Simulation summary

ScHfFe2 (P4/mmm) / DFT-r2SCAN (remark: With all its spins parallel, the crystal lies 10 meV per spin above this order in r2SCAN, which is far less than in the model. So its spins don't follow the model, and none of these values can be relied on) / Curie–Weiss temperature: 692 K
TmPS (Pnma) / DFT-r2SCAN / density of states effective mass for electrons: 0.84 m₀ / Nc at 300 K: 1.9e+19 per cm³ / energy separation to the next conduction band: 0.00 eV / effective hole mass: 0.32 m₀ / hole density-of-states effective mass: 0.94 m₀ / VB effective density of states at 300 K: 2.3e+19 per cm³
half-Heusler ErAuPb / DFT-r2SCAN / D(EF) with spin-orbit interaction: 0.06 per eV per atom
BaSr3P2Br2 (Cm) / r2SCAN+rVV10 shifted to the HSE06 gap / refractive index at 589 nm normal to the bc plane: 2.49 / refractive index along the b axis at 589 nm: 2.62 / refractive index for 589 nm light polarised parallel to the c-axis: 2.62
Zr3Zn11 (Immm) / DFT-r2SCAN / CIELAB lightness: 75 / a* value: 2 / colour coordinate b*: 6 / metric chroma C*ab: 7
BeSnAsP (I2_12_12_1), negative charge carriers (e⁻) / HSE06 with spin–orbit coupling / thermopower at 600 K for a doping level of 1e+18 cm⁻³: -557 μV/K / thermopower at 600 K for a doping level of 1e+19 cm⁻³: -361 μV/K / thermopower at 600 K for a doping level of 1e+20 cm⁻³: -182 μV/K / thermopower at 600 K for a doping level of 1e+21 cm⁻³: -87 μV/K
K5SbTe(0001) surface (P6_3/mmc) / HSE06, as a correction to r2SCAN+rVV10 / surface IP_HSE06: 2.51 eV / HSE06 electron affinity of the most stable surface: 1.24 eV
a-Si–Al–Hf–O–N (15.7 at.% Si, 12.2 at.% Al, 11.4 at.% Hf, 37 at.% O and 23.7 at.% N) / r2SCAN+rVV10 (remark: a learned potential made the glass) / mean Born charge of Al: 2.85 e / mean Born charge of Hf: 4.52 e / mean Born charge of N: -2.51 e / mean Born charge of O: -2.14 e / mean Born charge of Si: 3.31 e
Cs3SrCd2Br9 (P-3m1) / r2SCAN+rVV10 / energy separation between the two highest valence bands: 0.00 eV
double perovskite Ba2ScSbO6, silicon replacing antimony, Δμ at the growth limit of lowest defect ΔHf / r2SCAN with HSE06 band edges (remark: further charges may be stable) / formation energy for EF in the middle of the band gap: 1.62 eV
La2Ni2GeAs (P-6m2) / DFT-r2SCAN / formation energy from the elements: -0.97 eV per atom
NaLi2Fe(CO3)(PO4) (P2_1) / r2SCAN+U / n(Fe 3d) per atom summed over filled states: 6.2 / iron 3d band centre (filled states only, valence band top at zero): -3.22 eV / n(C 2p) per atom summed over filled states: 1.4 / carbon 2p band centre (filled states only, valence band top at zero): -7.28 eV / n(P 3p) per atom summed over filled states: 1.1 / phosphorus 3p band centre (filled states only, valence band top at zero): -6.77 eV
BiIrS (Pca2_1) / r2SCAN with spin–orbit coupling / valence-band spin splitting: 220 meV / magnitude of the conduction-band spin splitting: 47 meV / coefficient α of the linear-in-k spin splitting in the conduction band: 0.52 eV Å
chalcopyrite copper gallium sulfide (I-42d) / BEEF-vdW (remark: without LO-TO splitting) / highest-frequency Γ mode without LO–TO splitting: 337 cm-1 [lab value: highest zone-centre phonon 372 cm⁻¹ (chalcopyrite, Raman spectroscopy)]
Bi2MnS4 (Fd-3m) / r2SCAN+rVV10 / n(Bi 6s) per atom summed over filled states: 2.0 / bismuth 6s band centre (filled states only, valence band top at zero): -9.81 eV / n(Bi 6p) per atom summed over filled states: 2.1 / n(Mn 3d) per atom summed over filled states: 5.3 / manganese 3d band centre (filled states only, valence band top at zero): -2.48 eV / n(S 3p) per atom summed over filled states: 4.8
lutetium pyrosilicate (P2_1/c) / DFT-PBEsol (remark: without LO-TO splitting) / highest-frequency Γ mode without LO–TO splitting: 1124 cm-1